Simulation summary

GaAs [Cmc21] by DFT-r2SCAN -> average linear thermal expansion coefficient at 300 K 5.779 10⁻⁶/K, thermodynamic Grüneisen parameter γth at 300 K 0.742, Cp (300 K) 46.54 J/(mol K), absolute entropy at 298.15 K 64.64 J/(mol K) [measured: GaAs (F-43m): Grüneisen parameter = 0.72 (298 K), standard entropy = 64.1 J/(mol K) (298.15 K, adiabatic calorimetry); GaAs (zincblende, F-43m): linear thermal expansion coefficient = 5.9 10⁻⁶/K (300 K), heat capacity = 50.6 J/(mol K) (300 K)]
InZnZr [Cmmm] by DFT-r2SCAN -> E_coh per atom 3.55 eV/atom, electronic density of states at the Fermi level N(EF) 0.41 per eV per atom, bare Sommerfeld coefficient 2.88 mJ/(mol K²), density 7.67 g/cm^3
SnNbHf2 [P4/mmm] by DFT-r2SCAN -> energy above the ground-state hull 6 meV per atom, E_coh per atom 5.89 eV/atom, electronic density of states at the Fermi level N(EF) 0.60 per eV per atom, bare Sommerfeld coefficient 5.68 mJ/(mol K²), density 11.38 g/cm^3, E_form (SOC) -0.286 eV/atom
In5PdZr [P4/mmm] by DFT-r2SCAN -> energy above the ground-state hull 57 meV per atom, E_coh per atom 3.46 eV/atom, electronic density of states at the Fermi level N(EF) 0.37 per eV per atom, bare Sommerfeld coefficient 6.16 mJ/(mol K²), density 8.25 g/cm^3
SrLaIn2 [P4/mmm] by DFT-r2SCAN -> energy above the ground-state hull 31 meV per atom, E_coh per atom 3.21 eV/atom, electronic density of states at the Fermi level N(EF) 0.60 per eV per atom, bare Sommerfeld coefficient 5.68 mJ/(mol K²), density 5.90 g/cm^3
Ba2AuSn3 [Fmmm] by DFT-r2SCAN -> energy above the ground-state hull 0.0 meV per atom, E_coh per atom 3.64 eV/atom, electronic density of states at the Fermi level N(EF) 0.22 per eV per atom, bare Sommerfeld coefficient 3.06 mJ/(mol K²), density 6.77 g/cm^3, E_form (SOC) -0.768 eV/atom
ilmenite-type ZnGeO3 [R-3] by PET-OMAD-S (machine-learned potential) -> average linear thermal expansion coefficient at 300 K 7.221 10⁻⁶/K, thermodynamic Grüneisen parameter γth at 300 K 1.215, Cp (300 K) 94.65 J/(mol K), absolute entropy at 298.15 K 89.85 J/(mol K)
β-Ta2N by r²SCAN, quasi-harmonic to first order, at constant pressure, with the electrons' part, if any -> r2SCAN-calculated heat capacity Cp at 300 K 62.4 J/(mol K) [measured: Ta2N (P63/mmc): heat capacity = 67.8 J/(mol K) (300 K, bulk material)]
glassy Co77B12P11 by DFT-r2SCAN (remark: a learned potential made the glass) -> vibrational entropy (300 K) 3.12 k_B per atom, zero-point energy (ZPE) 46.3 meV per atom
Ta2V2CN [Pm] by PBEsol+DMFT -> coefficient of the T-linear term in the electronic heat capacity 9.612 mJ/(mol K²)
V3Ni [Pm-3n] by PBEsol+DMFT -> coefficient of the T-linear term in the electronic heat capacity 18.360 mJ/(mol K²)
BaMnCoP2 [I-4m2] by PBEsol+DMFT -> coefficient of the T-linear term in the electronic heat capacity 9.530 mJ/(mol K²)
PtRu2W [P4/mmm] by DFT-r2SCAN -> energy above the ground-state hull 69 meV per atom, E_coh per atom 6.74 eV/atom, electronic density of states at the Fermi level N(EF) 0.40 per eV per atom, bare Sommerfeld coefficient 3.80 mJ/(mol K²), density 16.79 g/cm^3, E_form (SOC) -0.172 eV/atom
1T-SnSe2 [P-3m1] by r²SCAN+rVV10 -> vibrational entropy at 50 K 15.6 J/(mol K), vibrational entropy at 100 K 43.8 J/(mol K), vibrational entropy at 200 K 87.0 J/(mol K), vibrational entropy at 298 K 114.9 J/(mol K), vibrational entropy at 600 K 166.2 J/(mol K), vibrational entropy at 1000 K 204.0 J/(mol K) [measured: standard entropy = 118 J/(mol K) (298 K)]
Cu3Pt3Sc2 [Pmmm] by DFT-r2SCAN -> energy above the ground-state hull 80 meV per atom, E_coh per atom 5.32 eV/atom, electronic density of states at the Fermi level N(EF) 0.46 per eV per atom, bare Sommerfeld coefficient 8.64 mJ/(mol K²), density 12.08 g/cm^3, E_form (SOC) -0.711 eV/atom
Ag6MnSe4 [I-42m] by DFT-r2SCAN -> energy above the ground-state hull 51 meV per atom, E_coh per atom 3.01 eV/atom, electronic density of states at the Fermi level N(EF) 0.015 per eV per atom, bare Sommerfeld coefficient 0.4 mJ/(mol K²), density 7.27 g/cm^3
Np2Ir3Zn [R-3m] by DFT-r2SCAN -> energy above the ground-state hull 0.0 meV per atom, E_coh per atom 5.96 eV/atom, electronic density of states at the Fermi level N(EF) 0.78 per eV per atom, bare Sommerfeld coefficient 11.04 mJ/(mol K²), density 17.27 g/cm^3, E_form (SOC) -0.694 eV/atom
Pd2ZrSi2 [I4/mmm] by DFT-r2SCAN -> energy above the ground-state hull 15 meV per atom, E_coh per atom 5.46 eV/atom, electronic density of states at the Fermi level N(EF) 0.46 per eV per atom, bare Sommerfeld coefficient 5.40 mJ/(mol K²), density 7.57 g/cm^3
Pt2Rh [Immm] by PBEsol+DMFT -> coefficient of the T-linear term in the electronic heat capacity 16.266 mJ/(mol K²)
Pt4Ni7Ge [Cm] by DFT-r2SCAN -> energy above the ground-state hull 77 meV per atom, E_coh per atom 5.02 eV/atom, electronic density of states at the Fermi level N(EF) 0.78 per eV per atom, bare Sommerfeld coefficient 22.2 mJ/(mol K²), density 13.89 g/cm^3, E_form (SOC) -0.088 eV/atom
CuNiMg2 [Fm-3m] by DFT-r2SCAN -> energy above the ground-state hull 66 meV per atom, E_coh per atom 3.06 eV/atom, electronic density of states at the Fermi level N(EF) 0.41 per eV per atom, bare Sommerfeld coefficient 3.84 mJ/(mol K²), density 4.92 g/cm^3
stannite Cu2CdSiTe4 [I-42m] by r²SCAN+rVV10, quasi-harmonic to first order, at constant pressure, with the electrons' part, if any -> r2SCAN-calculated heat capacity Cp at 300 K 191.2 J/(mol K)
Nb2TiZnO8 [P2] by DFT-r2SCAN -> Cv (T = 50 K) 29 J/(mol K), Cv (T = 100 K) 88 J/(mol K), Cv (T = 200 K) 178 J/(mol K), Cv (T = 298 K) 226 J/(mol K), Cv (T = 600 K) 276 J/(mol K), Cv (T = 1000 K) 290 J/(mol K)
VNiAl [Cmcm] by PBEsol+DMFT at 600 K with a fixed double counting -> magnetic-ion contribution to the states at the poorer edge of the DMFT gap (0 if there is no gap or a wide band sets it) 0.00 %, electronic heat capacity coefficient by DMFT 7.95 mJ/(mol K²)
Mn3Ni [P63/mmc] by DFT-r2SCAN -> vibrational entropy at 50 K 6.8 J/(mol K), vibrational entropy at 100 K 32.8 J/(mol K), vibrational entropy at 200 K 83.6 J/(mol K), vibrational entropy at 298 K 119.2 J/(mol K), vibrational entropy at 600 K 186.4 J/(mol K), vibrational entropy at 1000 K 236.8 J/(mol K)
In11Sr3 [Immm] by DFT-r2SCAN -> Cv (T = 50 K) 217 J/(mol K), Cv (T = 100 K) 304 J/(mol K), Cv (T = 200 K) 337 J/(mol K), Cv (T = 298 K) 343 J/(mol K), Cv (T = 600 K) 347 J/(mol K), Cv (T = 1000 K) 349 J/(mol K)
Zn8Pt2Pd [Immm] by DFT-r2SCAN -> energy above the ground-state hull 27 meV per atom, E_coh per atom 2.89 eV/atom, electronic density of states at the Fermi level N(EF) 0.26 per eV per atom, bare Sommerfeld coefficient 6.8 mJ/(mol K²), density 10.57 g/cm^3, E_form (SOC) -0.403 eV/atom
VZr2Ge6 [C222] by PBEsol+DMFT -> coefficient of the T-linear term in the electronic heat capacity 8.703 mJ/(mol K²)
SnNi2 [Fd-3m] by PBEsol+DMFT -> coefficient of the T-linear term in the electronic heat capacity 5.964 mJ/(mol K²)
Al2HfSc9 [P4/mmm] by DFT-r2SCAN -> energy above the ground-state hull 68 meV per atom, E_coh per atom 4.28 eV/atom, electronic density of states at the Fermi level N(EF) 0.92 per eV per atom, bare Sommerfeld coefficient 25.9 mJ/(mol K²), density 3.90 g/cm^3, E_form (SOC) -0.131 eV/atom
Ga3RuEr [Pm-3m] by DFT-r2SCAN -> energy above the ground-state hull 0.0 meV per atom, electronic density of states at the Fermi level N(EF) 0.31 per eV per atom, bare Sommerfeld coefficient 3.65 mJ/(mol K²), density 9.31 g/cm^3
Ni2P [Pnma] by DFT-r2SCAN -> energy above the ground-state hull 55 meV per atom, E_coh per atom 4.70 eV/atom, electronic density of states at the Fermi level N(EF) 0.66 per eV per atom, bare Sommerfeld coefficient 4.71 mJ/(mol K²), density 7.48 g/cm^3 [measured: Ni2P (hexagonal, P-62m): density = 7.33 g/cm³ (theoretical density)]